{"formula": "Mg6Ni2Ga", "sg": "Immm", "xc": "DFT-r2SCAN", "g(EF) [per eV per atom]": 0.44}
{"formula": "Ni3Pd3Pt", "sg": "R-3, no. 148", "xc": "DFT-r2SCAN", "Pd quadrupolar coupling constant CQ (absolute value) [MHz]": 16.9, "Pd NQR frequency ν_NQR (highest line) [MHz]": 4.88}
{"formula": "SrLaMgPN4", "sg": "I-4, no. 82", "xc": "an estimate of Ce³⁺'s light (r²SCAN+U ΔSCF and a learned potential's force constants, scaled to measurement)", "est. Ce(III) 5d-to-4f transition energy in emission [eV]": 2.23}
{"formula": "P63/mmc PtSn(10-10) on P63/mmc AgAlO2(10-10)", "xc": "r²SCAN+rVV10", "remark": "this method failed a lab check: work of separation", "work of separation [J/m^2]": 0.96}